First-principles data

compound, symmetry, case, theory, result, lab value
Ta2NiSi2, Immm, -, PBEsol+DMFT, electronic specific-heat coefficient γ 2.635 mJ/(mol K²), -
Bi2AuRhBa, #11, -, r2SCAN+rVV10, E_above_hull 56 meV/atom; cohesive energy of the solid 3.97 eV per atom; Fermi-level density of states 0.43 per eV per atom; bare linear specific-heat coefficient γb 5.00 mJ/(mol K²); ρ 10.8 g/cm3; formation enthalpy with spin-orbit coupling -0.533 eV per atom, -
CaMg2Sb2, P-3m1, at 2 GPa, DFT (PBEsol), minimum optical phonon frequency ω_min at the Γ point (imaginary modes negative) 81.89 cm⁻¹; isotropically averaged linear thermal expansion coefficient (TEC) at 300 K 11.79 ppm/K; CTE perpendicular to c at 300 K 10.12 ppm/K; linear thermal expansion coefficient parallel to the c axis at 300 K 15.13 ppm/K; thermodynamic Grüneisen parameter γth at 300 K 1.220; Cp at 300 K 119.00 J/(mol K), -
ReCa2N3, #15, -, r2SCAN meta-GGA, E_above_hull 0.0 meV/atom; cohesive energy of the solid 5.30 eV per atom; Fermi-level density of states 0.10 per eV per atom; bare linear specific-heat coefficient γb 1.38 mJ/(mol K²); ρ 6.08 g/cm3; formation enthalpy with spin-orbit coupling -0.942 eV per atom, -
Ba2SiSe2S2, #11, -, r2SCAN+rVV10, heat capacity at constant volume (50 K) 68.6 J/(mol K); heat capacity at constant volume (100 K) 114.1 J/(mol K); heat capacity at constant volume (200 K) 147.7 J/(mol K); heat capacity at constant volume (298 K) 160.3 J/(mol K); heat capacity at constant volume (600 K) 170.8 J/(mol K); heat capacity at constant volume (1000 K) 172.9 J/(mol K), -
Ag2ScCa, #123, -, r2SCAN meta-GGA, E_above_hull 21 meV/atom; cohesive energy of the solid 3.23 eV per atom; Fermi-level density of states 0.76 per eV per atom; bare linear specific-heat coefficient γb 7.16 mJ/(mol K²); ρ 5.59 g/cm3, -
Sr2RuAgSi2, P-4m2, -, PBEsol+DMFT, electronic specific-heat coefficient γ 7.698 mJ/(mol K²), -
SnPt2Y, #194, -, r2SCAN meta-GGA, E_above_hull 0.0 meV/atom; cohesive energy of the solid 5.77 eV per atom; Fermi-level density of states 0.44 per eV per atom; bare linear specific-heat coefficient γb 4.16 mJ/(mol K²); ρ 12.31 g/cm3; formation enthalpy with spin-orbit coupling -1.052 eV per atom, -
AgTi2, #139, -, PBEsol+DMFT, electronic specific-heat coefficient γ 4.836 mJ/(mol K²), -
AlB2-type CrB2, P6/mmm, -, "PBEsol+DMFT at 600 K with a fixed double counting, paramagnetic", calculated paramagnetic-phase band gap from dynamical mean-field theory 0.0 eV; m*/m_band (DMFT) 3.02; γ per formula unit (DMFT) 20.9 mJ/(mol K²); largest equal-time local moment along one axis in DMFT 2.21 μB; largest screened local moment along one axis from paramagnetic DMFT 1.17 μB, "band gap = 0 eV (a metal, no gap), Sommerfeld coefficient = 13.59 mJ/(mol K²)"
TiZr2C2, #12, -, PBEsol+DMFT, electronic specific-heat coefficient γ 5.260 mJ/(mol K²), -
V3CrGaSe8, #160, -, r2SCAN meta-GGA, vibrational entropy S_vib at T = 50 K 39 J/(mol K); vibrational entropy S_vib at T = 100 K 136 J/(mol K); vibrational entropy S_vib at T = 200 K 306 J/(mol K); vibrational entropy S_vib at T = 298 K 422 J/(mol K); vibrational entropy S_vib at T = 600 K 641 J/(mol K); vibrational entropy S_vib at T = 1000 K 806 J/(mol K), -
MoRh2Co, Amm2, -, PBEsol+DMFT, electronic specific-heat coefficient γ 15.396 mJ/(mol K²), -
ZnCoHf, #63, -0.75% uniaxial strain along [100], PBEsol+DMFT, electronic specific-heat coefficient γ 4.185 mJ/(mol K²), -
titanium carbide (TiC), #187, -, PBEsol+DMFT, electronic specific-heat coefficient γ 0.582 mJ/(mol K²), "TiC (B1 (NaCl type), Fm-3m): Sommerfeld coefficient = 0.51 mJ/(mol K²)"
PbMgCa, #62, -, r2SCAN meta-GGA, minimum optical phonon frequency ω_min at the Γ point (imaginary modes negative) 50.27 cm⁻¹; isotropically averaged linear thermal expansion coefficient (TEC) at 300 K 17.21 ppm/K; thermodynamic Grüneisen parameter γth at 300 K 1.468; Cp at 300 K 73.56 J/(mol K); entropy at 298.15 K 116.82 J/(mol K), -
MgPdLa2Sb2O2, #115, -, PBEsol+DMFT, electronic specific-heat coefficient γ 4.928 mJ/(mol K²), -
defect pyrochlore W2CsO6, -, -, r2SCAN meta-GGA, E_above_hull 28 meV/atom; cohesive energy of the solid 6.09 eV per atom; Fermi-level density of states 0.49 per eV per atom; bare linear specific-heat coefficient γb 10.53 mJ/(mol K²); ρ 7.19 g/cm3; formation enthalpy with spin-orbit coupling -2.339 eV per atom, -
Al2Co3V, #123, +1.2% uniaxial strain along [001], PBEsol+DMFT, electronic specific-heat coefficient γ 30.612 mJ/(mol K²), -
GaNi2Co5, #38, -, r2SCAN meta-GGA, E_above_hull 84 meV/atom; cohesive energy of the solid 4.51 eV per atom; Fermi-level density of states 0.84 per eV per atom; bare linear specific-heat coefficient γb 15.84 mJ/(mol K²); ρ 9.11 g/cm3, -
CrP, P63/mmc, -, r2SCAN meta-GGA, E_above_hull 10 meV/atom; cohesive energy of the solid 4.00 eV per atom; Fermi-level density of states 0.42 per eV per atom; bare linear specific-heat coefficient γb 1.96 mJ/(mol K²); ρ 4.74 g/cm3, CrP (Pnma): density = 5.484 g/cm³ (X-ray)
Ni2CuSb, Fm-3m, "(110) surface, 4.2 Å film", PBEsol+DMFT, electronic specific-heat coefficient γ 13.080 mJ/(mol K²), -
HgNaPO4, #63, -, "r2SCAN, quasi-harmonic to first order, at constant pressure, with the electrons' part, if any", "CP (r²SCAN, T = 300 K) 129.5 J/(mol K)", -
YScV2O8, I-4m2, -, r2SCAN meta-GGA, heat capacity at constant volume (50 K) 30 J/(mol K); heat capacity at constant volume (100 K) 96 J/(mol K); heat capacity at constant volume (200 K) 179 J/(mol K); heat capacity at constant volume (298 K) 221 J/(mol K); heat capacity at constant volume (600 K) 271 J/(mol K); heat capacity at constant volume (1000 K) 288 J/(mol K), -
B19 TiPt, Pmma, -, r2SCAN meta-GGA, E_above_hull 7 meV/atom; Fermi-level density of states 0.75 per eV per atom; bare linear specific-heat coefficient γb 3.56 mJ/(mol K²); ρ 13.04 g/cm3; formation enthalpy with spin-orbit coupling -0.994 eV per atom, -
Al4CuRhY2, #38, -, r2SCAN meta-GGA, E_above_hull 4 meV/atom; cohesive energy of the solid 4.71 eV per atom; Fermi-level density of states 0.40 per eV per atom; bare linear specific-heat coefficient γb 7.52 mJ/(mol K²); ρ 5.07 g/cm3, -
SiSeS, #46, -, r2SCAN+rVV10, vibrational entropy S_vib at T = 50 K 15.0 J/(mol K); vibrational entropy S_vib at T = 100 K 34.5 J/(mol K); vibrational entropy S_vib at T = 200 K 66.0 J/(mol K); vibrational entropy S_vib at T = 298 K 89.4 J/(mol K); vibrational entropy S_vib at T = 600 K 137.1 J/(mol K); vibrational entropy S_vib at T = 1000 K 174.3 J/(mol K), -
SnNi5, #65, "(100) slab, 3.7 Å film", PBEsol+DMFT, electronic specific-heat coefficient γ 91.74 mJ/(mol K²), -
SnRhZr10Sb4, #97, -, r2SCAN meta-GGA, E_above_hull 24 meV/atom; cohesive energy of the solid 5.48 eV per atom; Fermi-level density of states 0.72 per eV per atom; bare linear specific-heat coefficient γb 27.0 mJ/(mol K²); ρ 7.72 g/cm3; formation enthalpy with spin-orbit coupling -0.747 eV per atom, -
Pt2Rh3Ru4, #12, -, r2SCAN meta-GGA, E_above_hull 33 meV/atom; cohesive energy of the solid 5.87 eV per atom; Fermi-level density of states 0.94 per eV per atom; bare linear specific-heat coefficient γb 19.98 mJ/(mol K²); ρ 14.59 g/cm3; formation enthalpy with spin-orbit coupling 0.000 eV per atom, -
nickel(II) telluride (NiTe), #87, -, PBEsol+DMFT, electronic specific-heat coefficient γ 4.160 mJ/(mol K²), -
PtIr2Ti3, #123, -, r2SCAN meta-GGA, E_above_hull 24 meV/atom; cohesive energy of the solid 6.61 eV per atom; Fermi-level density of states 0.72 per eV per atom; bare linear specific-heat coefficient γb 10.14 mJ/(mol K²); ρ 13.27 g/cm3; formation enthalpy with spin-orbit coupling -0.940 eV per atom, -